crystal; space group; system; method; remark; result; observed
rhombohedral ZnInPS; R3m; temperature: 300, mass of: S, mass: 14.0; Boltzmann equation in r²SCAN, with S's mass set to 14; -; "average lattice thermal conductivity at 300 K (BTE, r2SCAN) with the atomic mass of one element changed 16.01 W/m-K; largest eigenvalue of κ_lat (r2SCAN, phonon BTE, T = 300 K, one element's mass altered) 17.45 W/m-K; minimum over directions of the lattice thermal conductivity κ_l at 300 K from r2SCAN Boltzmann transport with mass substitution on one element 15.29 W/m-K; ratio of maximum to minimum directional lattice thermal conductivity at 300 K from the Boltzmann transport equation with r2SCAN and an altered atomic mass for one element 1.14; mean phonon thermal conductivity of the isotopically pure crystal at 300 K from the Boltzmann transport equation in r2SCAN, with the mass of one element altered 16.38 W/m-K; mean relative phonon linewidth at 300 K (BTE, r2SCAN, one element's mass changed) 1.30 %"; -
hexagonal TaAl2; P6222; at 10 GPa; MS-PBEl; -; electronic density of states near the Fermi level (within about 0.2 eV) 0.657 states/eV per atom; -
orthorhombic TaWIr2; Pmma; -; DFT-r2SCAN; metallic, and in good metals electrons carry most of the heat; "Pugh's ductility index (B/G) 2.10; longitudinal sound velocity v_L 5.10 km/s; transverse sound velocity 2.75 km/s; Debye velocity 3.07 km/s; Debye characteristic temperature 368 K; minimum lattice thermal conductivity κ_min 0.95 W/m-K"; -
monoclinic lithium metaplumbate; C2/c; -; DFT-r2SCAN; without LO-TO splitting; highest-frequency Γ mode without LO–TO splitting 629 cm⁻¹; -
B2 FeRh; Pm-3m; (100) surface, ending in half a plane of Fe over Rh; DFT-r2SCAN; -; surface energy γ 2.6 J/m^2; -
K3Gd(PO4)2; P21/m; -; DFT-r2SCAN; -; Curie-Weiss temperature θ_CW -0.49 K; -
cubic CuY3N; Pm-3m; -; DFT-PBEsol; -; minimum optical phonon frequency ω_min at the Γ point (imaginary modes negative) 63.79 cm⁻¹; -
tetragonal Ba2MnPt3Sb4; P-4m2; -; r²SCAN+rVV10; -; E_form -0.9 eV/atom; -
4H-silicon carbide; P63mc; Mg–Ge complex (Mg_Si–Ge_Si); DFT-r2SCAN; -; lowest obtained energy ΔE_min at 4.36 Å defect spacing and charge -2, measured from the closest-pair configuration -0.11 eV; -
rhombohedral Ba7Zr(BO3)6; R-3; Zr on the Ba site (Zr_Ba), site at 0 0 0, multiplicity 3, Wyckoff letter a; DFT-HSE06; further charges may be stable; "double donor level (1+/2+) above E_v 4.84 eV; double donor level (1+/2+) below E_c 0.90 eV"; -
cubic Lu2Ta2O7; Fd-3m; -; DFT-r2SCAN; -; "volume-normalised absorption cross-section of a small spherical particle in water over 400–700 nm 10 μm²/μm³; volume-normalised absorption cross-section of a small spherical particle in water over 700–1350 nm 14 μm²/μm³"; -
monoclinic MgMoO3; Cc; -; r²SCAN+U; -; V/N 11 Å3/atom; -
tetragonal SrAu4Al2; I4/mmm; -; DFT-r2SCAN; -; "Re ε_r at 633 nm wavelength -12; imaginary part of the relative permittivity at 633 nm 21"; -
tetragonal La2Mn2O3Se2; I4/mmm; (101) slab, outermost layer a half layer of MnO, subsurface La, from the bulk band edges; DFT-r2SCAN; -; surface ionization potential 3.1 eV; -
1L-GeI2/1L-GaS; -; -; r²SCAN+rVV10; -; "interlayer binding energy 11.22 meV/Å²; vdW gap width 3.605 Å; interface dipole -0.024 eV"; -
orthorhombic Al5Sb3Te3; Pmm2; -; r²SCAN+rVV10; -; "G-modulus 23 GPa; Young's modulus of elasticity 59 GPa"; -
orthorhombic potassium yttrium pentafluoride; Pnma; -; DFT-r2SCAN; -; V/N 16 Å3/atom; volume 16.20 Å³/atom (293 K, diffraction)
orthorhombic C8H6IN3; Pna21; -; r²SCAN+rVV10; -; "mean Bader atomic volume of carbon 10.7 Å³; mean Bader atomic volume of hydrogen 6.8 Å³; mean Bader atomic volume of nitrogen 12.4 Å³; mean Bader atomic volume of iodine 44.6 Å³"; -
monoclinic Tl2Mn2ZrSe4; C2/m; -; DFT-r2SCAN; -; E_form -0.9 eV/atom; -
trigonal ZnCo2F6; P-31m; -; r²SCAN+U; -; average spin moment m_s per Co site including the moments it induces 3 μ_B; -
cubic boron nitride; F-43m; H–vacancy complex (H_i–V_B); PBE0; v_B(-3) may not be converged; E_bind (V_B^{3-} + H_i^{1+} → (V_B-H_i)^{2-}, > 0 is attractive) 7.41 eV; -
tetragonal La2Pd4Zn3In; P-4m2; -; DFT-r2SCAN; -; "V_zz(La) 3.03 ×10²¹ V/m²; asymmetry parameter η of the La EFG tensor 0.50; absolute value of eQV_zz/h at the lanthanum nucleus 15.1 MHz; highest La NQR frequency 3.15 MHz; V_zz(In) -7.37 ×10²¹ V/m²; asymmetry parameter η of the In EFG tensor 0.00"; -
Ti4AgIn5; P4/mmm; -; DFT-r2SCAN; -; "per-atom electron population of the occupied Ti(3d) states 2.9; band center ε_3d − E_F of occupied Ti states -1.22 eV; per-atom electron population of the occupied Ag(4d) states 9.8; band center ε_4d − E_F of occupied Ag states -5.47 eV; per-atom electron population of the occupied In(5s) states 1.1; band center ε_5s − E_F of occupied In states -6.30 eV"; -
C7H11NNiO8; P-1; -; r²SCAN+U+rVV10; -; site-resolved magnetic moment (N) 0.03 μ_B; -
trigonal SbSeF; P3m1; -; DFT-HSE06; -; theoretical single-layer band gap 2.67 eV; -
tetragonal CuAl2Se4; I-42m; -; rMS-RPBEl; -; electronic density of states near the Fermi level (within about 0.2 eV) 0.608 states/eV per atom; -
a-Ge33As30Sb6Te31; -; -; r²SCAN+rVV10; a learned potential made the glass; "harmonic phonon specific heat at 500 K 0.263 J g⁻¹ K⁻¹; harmonic phonon specific heat at 600 K 0.264 J g⁻¹ K⁻¹"; -
monoclinic RbZn2VMoO8; C2/c; -; DFT-r2SCAN; -; "G-modulus 8 GPa; Young's modulus of elasticity 23 GPa"; -
Rh3Cu2Al5; R-3m; -; DFT-r2SCAN; -; "volumetric mass density 7.20 g/cm^3; energy relative to competing phases 69 meV/atom; E_coh 4.97 eV/atom; N(E_F) 0.32 per eV per atom"; -
monoclinic PdNi4Cu3; P2/c; -; WC; -; "electronic density of states near the Fermi level (within about 0.4 eV) 1.235 states/eV per atom; maximum spin magnetic moment on a single atom 0.486 μ_B"; -
tetragonal Nb5Si4; P41212; (100) slab; DFT-r2SCAN; -; E_vac − E_F 4.3 eV; -
Li3MgHf8Zr4N16; P4/mmm; -; r²SCAN, for the best-conducting or the mean polarisation; -; lowest plasmon energy for the most conductive or the average polarisation 2.07 eV; -